{"compound": "tetragonal KInTe₂", "space_group": "I4̄m2", "lab value": "KInTe2 (I4/mcm): volume 33.53 Å³/atom (diffraction)", "method": "HSEsol", "mean atomic volume [Å3/atom]": 35.4}
{"compound": "hexagonal La₂AgPaO₆", "space_group": "P6₃/mmc", "method": "DFT-r2SCAN", "mean atomic volume [Å3/atom]": 16.4}
{"compound": "LiPd2Cu", "space_group": "R-3m", "method": "DFT-PBEsol", "mean atomic volume [Å3/atom]": 13.3}
{"compound": "orthorhombic Tb₂PtAuZn₂", "space_group": "Pmc2₁", "method": "DFT-PBE", "mean atomic volume [Å3/atom]": 20.3}
{"compound": "trigonal LiBe₄", "space_group": "P3̄m1", "method": "DFT-r2SCAN", "mean atomic volume [Å3/atom]": 8.9}
{"compound": "monoclinic Gd₂CoGe₂", "space_group": "C2/m", "method": "DFT-r2SCAN", "mean atomic volume [Å3/atom]": 20.4}
{"compound": "BaCuFeF7", "space_group": "Imma", "lab value": "BaCuFeF7 (Cc): volume 13.19 Å³/atom (diffraction)", "method": "DFT-PBE", "mean atomic volume [Å3/atom]": 16.4}
{"compound": "hexagonal LaIr₃Si₂", "space_group": "P6/mmm", "method": "DFT-r2SCAN", "mean atomic volume [Å3/atom]": 16.8}
{"compound": "tetragonal ordered In₀.₅Ga₀.₅N", "space_group": "P4̄m2", "system": "biaxial ε∥ = -1%, (110) plane", "method": "SevenNet-l3i5+D3(BJ) (machine-learned potential)", "mean atomic volume [Å3/atom]": 13.4}
{"compound": "cubic ZnCu₂Ge", "space_group": "Fm3̄m", "method": "PET-OMat-S (machine-learned potential)", "mean atomic volume [Å3/atom]": 13.9}
{"compound": "orthorhombic NbNBr", "space_group": "Pmmn", "method": "r2SCAN+rVV10", "mean atomic volume [Å3/atom]": 19.3}
{"compound": "zincblende BAs", "lab value": "volume 13.63 Å³/atom (diffraction)", "method": "DFT (LDA)", "mean atomic volume [Å3/atom]": 13.4}
{"compound": "tetragonal AgGaCl₄", "space_group": "P4̄2c", "method": "DFT-r2SCAN", "mean atomic volume [Å3/atom]": 29.9}
{"compound": "InGaHfS5", "space_group": "R3m", "method": "r2SCAN+rVV10", "mean atomic volume [Å3/atom]": 22.3}
{"compound": "face-centered cubic Pt", "lab value": "volume 15.09 Å³/atom (diffraction)", "method": "MEAM (force field)", "mean atomic volume [Å3/atom]": 15.0}
{"compound": "delafossite CuAlO₂", "space_group": "R3̄m", "system": "external pressure of 2 GPa", "lab value": "CuAlO2 (R-3m) at ambient pressure: volume 10.04 Å³/atom (diffraction)", "method": "rigid-ion Morse (force field)", "mean atomic volume [Å3/atom]": 9.7}
{"compound": "cubic ordered Al₀.₂₅Ga₀.₇₅P", "space_group": "P4̄3m", "method": "DFT (LDA)", "mean atomic volume [Å3/atom]": 20.1}
{"compound": "hexagonal LaPt₃Al₂", "space_group": "P6/mmm", "method": "DFT-r2SCAN", "mean atomic volume [Å3/atom]": 18.1}
{"compound": "orthorhombic ZrNb₃", "space_group": "Cmcm", "method": "DFT-r2SCAN", "mean atomic volume [Å3/atom]": 19.1}
{"compound": "fcc Ca", "system": "biaxial ε∥ = -1.5%, (001) plane", "lab value": "unstrained Ca (Fm-3m): volume 43.63 Å³/atom (299 K, diffraction)", "method": "PET-OMAD-S (machine-learned potential)", "mean atomic volume [Å3/atom]": 40.1}
{"compound": "tetragonal BaZnSbF", "space_group": "P4/nmm", "lab value": "volume 24.08 Å³/atom (293 K, diffraction)", "method": "PET-OMAD-S (machine-learned potential)", "mean atomic volume [Å3/atom]": 23.4}
{"compound": "orthorhombic ScH₂", "space_group": "Cmce", "lab value": "ScH2 (Fm-3m): volume 9.12 Å³/atom (diffraction)", "method": "DFT-PBE", "mean atomic volume [Å3/atom]": 8.9}
{"compound": "monoclinic Sn₂SeBr₂", "space_group": "P2₁/m", "method": "r2SCAN+rVV10", "mean atomic volume [Å3/atom]": 30.9}
{"compound": "orthorhombic RbCdBrCl₂", "space_group": "Imma", "method": "DFT-r2SCAN", "mean atomic volume [Å3/atom]": 29.6}
{"compound": "hexagonal CaGa₂", "space_group": "P6₃/mmc", "method": "DFT-r2SCAN", "mean atomic volume [Å3/atom]": 21.0}
{"compound": "rocksalt SrSe", "space_group": "Fm3̄m", "system": "-0.8% [110] uniaxial strain", "lab value": "unstrained SrSe (Fm-3m): volume 30.23 Å³/atom (diffraction)", "method": "DFT (LDA)", "mean atomic volume [Å3/atom]": 28.8}
{"compound": "antifluorite Na₂Te", "system": "+0.8% [110] uniaxial strain", "lab value": "unstrained Na2Te (Fm-3m): volume 32.42 Å³/atom (diffraction)", "method": "PET-OMat-S (machine-learned potential)", "mean atomic volume [Å3/atom]": 33.0}
{"compound": "cubic Sr₂PdTl", "space_group": "Fm3̄m", "method": "DFT-PBE", "mean atomic volume [Å3/atom]": 30.3}
{"compound": "hexagonal YNiPt₄", "space_group": "P6̄m2", "method": "DFT-r2SCAN", "mean atomic volume [Å3/atom]": 17.2}
{"compound": "orthorhombic AlMo", "space_group": "Cmmm", "method": "DFT-PBE", "mean atomic volume [Å3/atom]": 15.3}
{"compound": "rocksalt InN", "lab value": "InN (P63mc): volume 15.39 Å³/atom (diffraction)", "method": "DFT-PBE", "mean atomic volume [Å3/atom]": 13.2}
{"compound": "monoclinic P₁₄S₆", "space_group": "Cm", "method": "r2SCAN+D4", "mean atomic volume [Å3/atom]": 25.4}